crystal; space group; system; functional; remark; result; measured
WRh2Al; I4/mmm; -; PBEsol; doubtful; "basal-plane resistivity due to electron-phonon scattering at 300 K 60.98 μΩ-cm; c-axis ρe-ph at 300 K 86.33 μΩ-cm; λe-ph 2.536; electronic mean free path at T = 300 K 1.993 nm"; -
ZnSeO3; Pbca; -; r²SCAN; -; volume per atom 14 Å³/atom; volume = 13.40 Å³/atom (diffraction)
Os(0001) on WO3(010) (monoclinic tungsten trioxide structure); -; -; r2SCAN+rVV10 with HSE06 band edges; -; Schottky barrier to the conduction band 0.07 eV; -
BaAgF4; I4/mcm; -; r²SCAN; -; "rms displacement of Ag along c at 298 K 0.096 angstrom; u_rms of Ag perpendicular to c at 298 K 0.125 angstrom; rms displacement of Ba along c at 298 K 0.116 angstrom; u_rms of Ba perpendicular to c at 298 K 0.102 angstrom; rms displacement of F along c at 298 K 0.170 angstrom; u_rms of F perpendicular to c at 298 K 0.161 angstrom"; -
Y0.2Sc1.8Si2O7; C2/m; random alloy; HSE06; The cell didn't keep the structure that is given, since the atoms of one kind of site moved 0.09 Å together, so its values are those of a distorted form; computed bandgap 6.4 eV; -
Zn4Al; R-3m; -; r²SCAN; -; computed bandgap 0.0 eV; -
K2LiNbS4; P-1; -; r2SCAN+rVV10; -; "energy above hull (E_hull) 3 meV/atom; cohesive energy per atom 4.24 eV atom⁻¹; crystal density 2.44 g/cm³"; -
CoGeF6; R-3; -; r2SCAN+U; -; "antiferromagnetic ordering temperature 1.8 K; TMF 3.0 K; ΘCW -4.6 K; bandwidth of spin-wave excitations 0.65 meV; fastest spin-wave speed 0.44 km s⁻¹; lowest magnon velocity 0.11 km s⁻¹"; -
Ti6Si2B; P-62m; dilute Co solute; r²SCAN; it replaces B; "solution energy at the solubility limit 0.88 eV; ΔV 6.8 Å³ per solute atom"; -
orthorhombic Sr3PbSe4; Pmmm; -; r2SCAN+rVV10 shifted to the HSE06 gap; -; "refractive index for 589 nm light polarised parallel to the a-axis 2.68; refractive index along the b axis at 589 nm 3.13; index of refraction along c at a wavelength of 589 nm 2.65"; -
K2Be2SnF8; R-3m; -; r²SCAN; -; "in-plane (ab) hole effective mass 3.7 m_e; hole effective mass along [001] 14 m_e"; -
SrAg2Sb2; I4/mmm; -; r2SCAN+rVV10; -; formation energy -0.5 eV atom⁻¹; -
cubic Zn3BeTe4; P-43m; hydrogen in an interstitial position; r2SCAN+rVV10 with HSE06 band edges; -; "(-/+) level relative to the valence band maximum 0.83 eV; (-/+) level's depth below the conduction band minimum 1.95 eV"; -
orthorhombic La(CN2)F; Cmcm; -; r²SCAN; -; "B/G 2.53; longitudinal elastic wave velocity (vl) 5.69 km s⁻¹; vt 2.89 km s⁻¹; Debye-averaged speed of sound 3.24 km s⁻¹; θD 408 K; minimum lattice thermal conductivity κ_min 1.1 W/(m·K)"; -
triclinic CaAu2In2; P-1; thallium at the indium position (5-fold site), 1/12 substitution; HSE06; -; substitution energy E_sub 0.5 eV; -
rhombohedral NbMo3S8; R3m; -; rev-vdW-DF2; -; density of electronic states g(E) within roughly 0.4 eV on either side of the Fermi level 0.346 states/eV per atom; -